Computed values

compound & symmetry & case & experiment & method & remark & result \\
\hline
α-BeO & - & lithium-hydrogen pair ($\mathrm{Li_{Be}}$–$\mathrm{H_{i}}$) & - & DFT-r2SCAN & - & E$_{bind}$ ($\mathrm{Li_{Be}}$[0] + $\mathrm{H_{i}}$[+] → ($\mathrm{Li_{Be}}$-$\mathrm{H_{i}}$)[+], positive means attraction) 0.54 eV; E$_{bind}$ ($\mathrm{Li_{Be}}$[−] + $\mathrm{H_{i}}$[+] → ($\mathrm{Li_{Be}}$-$\mathrm{H_{i}}$)[0], positive means attraction) 1.20 eV; E$_{bind}$ ($\mathrm{Li_{Be}}$[−] + $\mathrm{H_{i}}$[−] → ($\mathrm{Li_{Be}}$-$\mathrm{H_{i}}$)[2−], positive means attraction) -0.43 eV \\
Sc$_4$Ag$_2$MgCu & Amm2, No. 38 & (1+1) SL & - & DFT-r2SCAN & - & formation enthalpy -0.20 eV per atom \\
SrIn$_2$Se$_4$ & Fddd, No. 70 & indium vacancy, Wyckoff site 32h, x = 0.09, y = 0.0, z = 0.95, growth conditions giving the lowest defect formation energy & - & r2SCAN+rVV10 with HSE06 band edges & further charges may be stable & formation energy with the Fermi level at midgap 2.06 eV \\
Rb$_2$PdF$_5$ & P4/mmm, No. 123 & P = 7.5 GPa & - & HSE12s & - & lowest zone-center optical phonon frequency (negative if imaginary) 74.06 cm^-1 \\
Ca(OH)$_2$ & C2/c, No. 15 & - & Ca(OH)2 (P-3m1): quadrupole coupling = 2.56 MHz (for Ca, for ⁴³Ca, by solid-state nuclear magnetic resonance, on a powder) & DFT-r2SCAN & - & calcium electric field gradient (V$_{zz}$) 1.49 ×10²¹ V/m²; electric field gradient asymmetry η at the calcium nucleus 0.08; magnitude of C$_Q$(Ca) 1.47 MHz; highest pure quadrupole resonance frequency of calcium 0.316 MHz \\
Ag$_2$ZnGeTe$_4$(112) & I$\bar{4}$, No. 82 & a half-occupied layer of Te termination above 2 Te and Ag$_2$ZnGe, from the bulk band edges & - & r2SCAN+rVV10 & - & surface electron affinity 4.86 eV \\
AgAl3As2Se2 & P-4m2 & Se vacancy & - & r2SCAN with HSE06 band edges & - & ZPL energy for hole capture by the -1 charge state 1.17 eV; relaxation energy for hole capture in charge state -1 0.21 eV; ⟨ħω⟩ (h⁺ capture, initial q = -1) 30 meV; S (Huang–Rhys, lower bound) for h⁺ capture at q = -1 7.2; classical barrier for nonradiative hole capture in charge state -1 1.08 eV; PL peak position for radiative hole capture by the -1 charge state 0.96 eV \\
ZnBe2S3 & Fdd2 & holes & - & r2SCAN+SOC & - & Seebeck coefficient at 600 K and a carrier concentration of 1e+18 cm⁻³ 679 μV K⁻¹; Seebeck coefficient at 600 K and a carrier concentration of 1e+19 cm⁻³ 481 μV K⁻¹; Seebeck coefficient at 600 K and a carrier concentration of 1e+20 cm⁻³ 289 μV K⁻¹; Seebeck coefficient at 600 K and a carrier concentration of 1e+21 cm⁻³ 121 μV K⁻¹ \\
Pt$_4$SnSi$_3$S$_4$ & P1, No. 1 & - & - & DFT-PBEsol & - & mean electronic dielectric constant ε$_∞$ 16.20; long-wavelength index of refraction (isotropic average) 4.024 \\
VFe$_4$Rh & F$\bar{4}$3m, No. 216 & - & - & DFT-r2SCAN & - & vanadium electric field gradient (V$_{zz}$) 0.00 ×10²¹ V/m²; iron electric field gradient (V$_{zz}$) -5.77 ×10²¹ V/m²; electric field gradient asymmetry η at the iron nucleus 0.00; rhodium electric field gradient (V$_{zz}$) 0.00 ×10²¹ V/m² \\
ordered PbSe$_{0.5}$Te$_{0.5}$ & P4/mmm, No. 123 & - & - & PET-OMat-S (machine-learned potential) & without LO-TO splitting & highest-frequency Γ mode without LO–TO splitting 72 cm^-1 \\
CrSi$_2$ & P4/mmm, No. 123 & - & - & DFT-r2SCAN & not the ground state & lowest zone-center optical phonon frequency (negative if imaginary) 211.9 cm^-1 \\
YWN$_3$ & C2/c, No. 15 & niobium at the tungsten position, optimal growth conditions for forming the defect & - & r2SCAN with HSE06 band edges & further charges may be stable & charge-state +1 formation energy (E$_F$ at the VB maximum) 2.04 eV; charge-state 0 formation energy (E$_F$ at the VB maximum) 2.56 eV; charge-state -1 formation energy (E$_F$ at the VB maximum) 3.17 eV \\
V2Ru & C2/m & - & - & DFT-r2SCAN & - & average volume per atom 13.2 A^3/atom \\
Y$_2$Ni$_3$Ga$_4$Al & P$\bar{4}$m2, No. 115 & - & - & DFT-r2SCAN & - & energy width ΔE of the hyperbolic window 0.00 eV; average interband dielectric loss factor ε″ over the 800–2500 nm band 33 \\
GaSe$_2$ & P1, No. 1 & - & - & HSE06+SOC & - & intrinsic σ/τ at 900 K 0.00070 ×10¹⁸ per Ω m s \\
In3AlSb4 & I-42m & Al on In's site, site 4d at 0 0.5 0.25, in the growth that favours it most & - & r2SCAN+rVV10 with HSE06 band edges & - & formation energy with the Fermi level at midgap 0.05 eV \\
Ca2Pd2In & Cmmm & - & - & DFT-r2SCAN & - & imaginary part of the dielectric constant due to interband transitions at 0.5 eV 39; imaginary part of the dielectric constant due to interband transitions at 0.75 eV 16; imaginary part of the dielectric constant due to interband transitions at 1 eV 15; imaginary part of the dielectric constant due to interband transitions at 1.25 eV 12; imaginary part of the dielectric constant due to interband transitions at 1.5 eV 11; imaginary part of the dielectric constant due to interband transitions at 2 eV 12 \\
MgSc3In & Cmcm & (110) surface, 9.1 Å film & - & DFT-PBEsol & - & DOS near E$_F$ (about ±0.2 eV) 1.504 states/eV per atom \\
LuYO$_3$ & P6$_3$/mmc, No. 194 & - & - & AMSET (on r2SCAN's bands) & - & photodiode electron mobility μ$_n$ 51.6 cm2/V·s; μ$_p$ in the photodiode 6.7 cm2/V·s \\
Li$_2$MgVO$_4$ & P2/m, No. 10 & - & - & DFT-HSE06 & - & largest sphere-integrated V moment magnitude 0.77 Bohr magnetons \\
RbPuCl$_6$ & P$\bar{3}$1c, No. 163 & - & - & r2SCAN+U & - & formation enthalpy -1.81 eV per atom \\
V$_2$GaS$_4$ & I4$_1$/amd, No. 141 & uniaxial strain ∥ [110]: +1% & - & DFT-HSE06 & - & net magnetization 0.00 μ_B/atom \\
F$\bar{4}$3m GaAs(111)B with a Fm$\bar{3}$m Be$_2$C(111) overlayer & - & - & - & r2SCAN+rVV10 & - & W$_{sep}$ 0.778 J/m²; shortest film–substrate distance 2.05 Å; interfacial dipole energy -0.820 eV \\